Simulation summary

crystal; space group; case; lab value; method; remark; result
S7 Se1 Sn3 V1; P3m1; ε_biax = -2% in the (0001) plane; -; HSE06+D3(BJ); -; largest atomic spin magnetic moment 1.151 Bohr magnetons
MnHfO3; R-3; -; -; vdW-DF-cx; -; largest atomic spin magnetic moment 4.426 Bohr magnetons
Al1 O3 V1; P63/mmc; 90° spiral spin structure; -; PBEsol; -; "largest atomic spin magnetic moment 1.851 Bohr magnetons; ΔE vs. the state converged from a ferromagnetic initial guess -0.175 meV per V atom"
cubic perovskite BaMoO3; Pm-3m; Cr-for-Mo substitution, site fraction 1/8; -; r2SCAN; -; largest atomic spin magnetic moment 2.450 Bohr magnetons
Bi2 Mn1 Se4; I41/amd; -; Bi2 Mn1 Se4 (C2/m): ordered moment 3.45 μB (single crystal, for Mn, 4.2 K, single-crystal neutron diffraction); r2SCAN; -; largest atomic spin magnetic moment 4.265 Bohr magnetons
HoSb2O4I; P4/mmm; -; -; DD-PBE0; -; largest atomic spin magnetic moment 3.897 Bohr magnetons
Ni2SiO4; Fd-3m; -; Ni2SiO4 (Pnma): ordered moment 2.08 μB (for Ni, 2 K, neutron powder diffraction); r2SCAN+rVV10; -; largest atomic spin magnetic moment 1.657 Bohr magnetons
Ca1 Fe1 O1 Te1; P21/m; -; -; HSE06; -; largest atomic spin magnetic moment 3.533 Bohr magnetons
Cu1 N2 P1; I-42d; Mo-for-P substitution, x_Mo = 6.25%; -; r2SCAN; doubtful: differences from other cells or methods may come from unequal k-meshes, smearings or other settings; largest atomic spin magnetic moment 0.578 Bohr magnetons
Cu2 Hf1 Mn1 S4; I-42m; -; -; LC-ωPBE; -; largest atomic spin magnetic moment 4.474 Bohr magnetons
Co1 F2 H4 O2; C2/m; -; -; BEEF-vdW; -; largest atomic spin magnetic moment 2.698 Bohr magnetons
B6 Eu5 W2; R-3m; -; -; PBE+U; -; largest atomic spin magnetic moment 6.920 Bohr magnetons
Ba6 Ni5 O15; R32; -; -; BLYP; -; largest atomic spin magnetic moment 1.491 Bohr magnetons
Cu2CoBr4; I-42m; (101) surface, 9.9 Å film; -; r2SCAN+rVV10; -; largest atomic spin magnetic moment 2.466 Bohr magnetons
BaMnZnF6; P312; -; -; PBEsol; -; largest atomic spin magnetic moment 4.444 Bohr magnetons
Gd1 H1 O1; R-3m; -; -; RS-DDH; -; largest atomic spin magnetic moment 6.843 Bohr magnetons
Co2 Fe5 Ni1 Pt2; P4mm; (110) facet, 5.7-Å-thick slab; -; PBEsol; -; largest atomic spin magnetic moment 3.193 Bohr magnetons
Han purple (BaCuSi2O6); I4/mmm; -; -; PBEsol; -; largest atomic spin magnetic moment 0.607 Bohr magnetons
Cl6 In1 Ni1 Rb1; P312; -; -; HSE06; -; largest atomic spin magnetic moment 1.709 Bohr magnetons
Co1 O10 Si4; P4/ncc; -; -; HSE06+D3; -; largest atomic spin magnetic moment 2.245 Bohr magnetons
Mn1 S2 Zn1; P3m1; ferromagnetic (10-11) sheets with alternating magnetization; -; HSE06; -; largest atomic spin magnetic moment 4.419 Bohr magnetons
Ru2FeAl; Fm-3m; spins up-up-down-down; -; HSE06; -; largest atomic spin magnetic moment 3.514 Bohr magnetons
Cl6 Mn1 Ti1; R-3; +1.12% [11-20]/[0001] shear strain; -; PBEsol; -; "largest atomic spin magnetic moment 4.152 Bohr magnetons; strain energy per atom 0.226 meV atom⁻¹; shear stress σs 0.299 GPa"
Ag1 Cr1 Sr1 Te3; P21/m; (010) facet, 6.3-Å-thick slab; -; LDA; -; largest atomic spin magnetic moment 3.411 Bohr magnetons